When B2Co3Gd [P6/mmm] is calculated with r2SCAN meta-GGA, the S_vib(50 K) is 7.2 J/(mol K), the S_vib(100 K) is 32.4 J/(mol K), the S_vib(200 K) is 87.0 J/(mol K), the S_vib(298 K) is 132.0 J/(mol K), the S_vib(600 K) is 225.6 J/(mol K) and the S_vib(1000 K) is 299.4 J/(mol K).
When NiS4Zr2 [Cm] is calculated with r2SCAN meta-GGA, the S_vib(50 K) is 11.9 J/(mol K), the S_vib(100 K) is 49.7 J/(mol K), the S_vib(200 K) is 127.4 J/(mol K), the S_vib(298 K) is 186.9 J/(mol K), the S_vib(600 K) is 301.7 J/(mol K) and the S_vib(1000 K) is 389.2 J/(mol K).
When CsO2PS [P-1] is calculated with r2SCAN+rVV10, the S_vib(50 K) is 27.5 J/(mol K), the S_vib(100 K) is 59.0 J/(mol K), the S_vib(200 K) is 105.0 J/(mol K), the S_vib(298 K) is 139.5 J/(mol K), the S_vib(600 K) is 212.0 J/(mol K) and the S_vib(1000 K) is 271.5 J/(mol K).
When hexagonal FeGe [P6/mmm] is calculated with r2SCAN meta-GGA, the S_vib(50 K) is 4.2 J/(mol K), the S_vib(100 K) is 17.4 J/(mol K), the S_vib(200 K) is 42.4 J/(mol K), the S_vib(298 K) is 60.2 J/(mol K), the S_vib(600 K) is 93.6 J/(mol K) and the S_vib(1000 K) is 118.8 J/(mol K). Measurements on FeGe (cubic B20, P213) find a standard entropy of 65.7 J/(mol K) (single crystal, 298 K, integration of measured specific heat).
When LaS3Y [Pnma] is calculated with r2SCAN+rVV10, the S_vib(50 K) is 19.5 J/(mol K), the S_vib(100 K) is 57.0 J/(mol K), the S_vib(200 K) is 120.5 J/(mol K), the S_vib(298 K) is 165.0 J/(mol K), the S_vib(600 K) is 248.5 J/(mol K) and the S_vib(1000 K) is 311.5 J/(mol K).
We ran r2SCAN meta-GGA on CuGaLaO5Sr [Cm] and found that its S_vib(50 K) is 16.2 J/(mol K), its S_vib(100 K) is 60.3 J/(mol K), its S_vib(200 K) is 146.7 J/(mol K), its S_vib(298 K) is 215.1 J/(mol K), its S_vib(600 K) is 355.5 J/(mol K) and its S_vib(1000 K) is 466.2 J/(mol K).
We ran r2SCAN meta-GGA on CCa2F2N2 [P-3m1] and found that its S_vib(50 K) is 5.6 J/(mol K), its S_vib(100 K) is 29.4 J/(mol K), its S_vib(200 K) is 88.9 J/(mol K), its S_vib(298 K) is 137.9 J/(mol K), its S_vib(600 K) is 239.4 J/(mol K) and its S_vib(1000 K) is 322.0 J/(mol K).
When Li2ZrN2 [P-3m1] is calculated with r2SCAN meta-GGA, the S_vib(50 K) is 2.5 J/(mol K), the S_vib(100 K) is 11.5 J/(mol K), the S_vib(200 K) is 40.5 J/(mol K), the S_vib(298 K) is 71.0 J/(mol K), the S_vib(600 K) is 143.0 J/(mol K) and the S_vib(1000 K) is 203.5 J/(mol K).